Formula & Symmetry & System & Theory & Remark & Result & lab value \\
\hline
CoTi2S4 & No. 227 & - & GGA-PBEsol & the magnetic order is undecided & maximum local magnetic moment 1.11 Bohr magnetons; volume magnetization μ0M 0.11 T; abs((N_↑ − N_↓)/(N_↑ + N_↓)) at EF 73 %; magnetic energy difference ΔE = E_other − EFM (lowest-energy other order) 4 meV per magnetic atom & - \\
Heusler Co2MnGa & No. 225 & - & GGA-PBEsol & - & unit-cell parameter a 5.633 Å; calculated density 9.013 g/cc; avg. NN distance rNN 2.439 Å; shortest interatomic distance 2.439 Å & a = 5.767 Å (Heusler) \\
HgIn2TaSe2 & No. 187 & - & r²SCAN+rVV10 & - & formation energy per atom -0.49 eV per atom & - \\
AgAlGeSe4 & No. 82 & - & HSE06 & - & calculated band gap 2.50 eV & AgAlGeSe4 (phase not stated): optical gap 2.02 eV (298 K) \\
RbPaSe3 & No. 62 & - & r²SCAN+rVV10 & - & net magnetization 0.00 μ_B/atom & - \\
Si2AsP & - & 2D sheet, strained +4% along both in-plane axes & GGA-PBE & doubtful & IP 5.64 eV & - \\
LaPbSn2 & No. 123 & - & r²SCAN & - & volume per atom 28.6 Å³ per atom & - \\
Nb2MoSi2 & No. 127 & - & r²SCAN with the coupling to phonons & - & linear specific heat coefficient at the r2SCAN level 9.36 mJ/(mol K²) & - \\
Te3I2 & No. 12 & - & optB86b-vdW & - & calculated density 5.49 g/cc; decomposition energy ΔEd (compound minus competing phases) 117 meV atom⁻¹; density of states at the Fermi energy 0.09 per eV per atom & - \\
Pd5GaBi & No. 123 & - & linear response in PBEsol & - & electron-phonon coupling parameter λel-ph 0.15 & - \\
V2N3 & P-3m1 & - & a learned potential, which relaxed it where DFT didn't & - & equilibrium volume predicted by a machine-learned interatomic potential 8.90 Å³ per atom; E_form (relaxed and evaluated with an ML potential) -0.325 eV per atom; ML-potential energy above competing phases at the potential's own optimised structure 642 meV atom⁻¹ & - \\
chalcopyrite CdGeP2 & No. 122 & - & GGA-PBEsol & - & volume per atom 22.2 Å³ per atom & volume 22.15 Å³/atom (diffraction) \\
KLi5Se3 & No. 156 & - & r²SCAN+rVV10 & - & net magnetization 0.00 μ_B/atom & - \\
zinc-blende CdTe & F-43m & -1.5% biaxial strain in the (110) plane, other dimensions held & HSE06 & - & calculated band gap 1.40 eV & unstrained CdTe (zincblende, F-43m): band gap 1.43 eV (298 K) \\
KB3O5 & Cm & - & r²SCAN & - & optical dielectric constant 2.11 & - \\
BaYCuS3 & No. 63 & - & r²SCAN & - & optical dielectric constant 6.03; lowest optical phonon frequency 62 cm^-1; highest optical phonon frequency for q → 0 including the nonanalytic term 333 cm^-1; ν(Cu) with the other atoms fixed 125 cm^-1 & - \\
zincblende CdS & - & start: r²SCAN & GW (G0W0 from r²SCAN) & - & calculated band gap 2.40 eV & band gap 2.4 eV (zincblende, 300 K, direct) \\
ScAg4 & No. 87 & - & r²SCAN & - & room-temperature resistivity 9.8 μΩ-cm & - \\
O3-NaRhO2 & No. 166 & under biaxial strain of -4.5% in the (0001) plane & revPBE & doubtful & hole conductivity effective mass (directional harmonic mean) 3.039 m_0 & - \\
CaPb3N & Pm-3m & - & GGA-PBE & - & volume per atom 26.9 Å³ per atom & - \\
CaBePH & No. 156 & temperature: 300, carriers: holes, doping: 19 & r²SCAN & - & hole deformation potential 1.4 eV; optical dielectric constant (AMSET input) 7.8; static dielectric constant εs (AMSET input) 13.9; effective energy of the polar optical phonons 46 meV; P-wave modulus (AMSET input) 157 GPa & - \\
AgNiFeF6 & No. 131 & - & r²SCAN+U & - & volume per atom 13.3 Å³ per atom & - \\
BaSc3N & Pm-3m & - & r²SCAN & the magnetic order is undecided & net magnetization 0.06 μ_B/atom & - \\
Al2PSb & No. 115 & under an applied pressure of 4 GPa & PBE+D3 & - & me* 0.25 m_0 & - \\
Ba(ClO3)2·H2O & No. 15 & - & r²SCAN & - & calculated density 3.25 g/cc; decomposition energy ΔEd (compound minus competing phases) 97 meV atom⁻¹; cohesive energy 3.35 eV per atom & density 3.179 g/cm³ \\
BiCl3 & P63/mmc & - & r²SCAN+rVV10 & - & calculated density 4.06 g/cc; decomposition energy ΔEd (compound minus competing phases) 104 meV atom⁻¹; cohesive energy 2.74 eV per atom & BiCl3 (Pna21): density 4.75 g/cm³ (given as specific gravity); BiCl3 (phase not stated): cohesive energy 2.47 eV per atom (heats of formation) \\
NaTaN2 & No. 166 & - & GGA-PBEsol & - & bulk modulus K 144 GPa & - \\
BeP2O6 & No. 41 & - & r²SCAN, of the electrons alone, at long wavelengths & - & birefringence Δn 0.013; RI 1.436 & - \\
Rb2S & No. 62 & - & HSE06 & - & calculated band gap 3.12 eV & - \\
YGa3 & No. 221 & - & r²SCAN & - & integrated solar absorptance A_sol of an optically flat surface 28 %; localised surface plasmon Q factor (−ε1/ε2) for 532 nm light 0.73; reflectivity at 532 nm 73 %; daylight transmittance at a film thickness of 10 nm 12 % & - \\
CsZnSb & No. 194 & - & HSE06 & - & calculated band gap 1.12 eV & - \\
NiAs-type SnCu & P63/mmc & -2.4% biaxial strain in the (0001) plane & GGA-PBE & - & volume per atom 19.2 Å³ per atom & unstrained SnCu (P63/mmc): volume 19.33 Å³/atom (diffraction) \\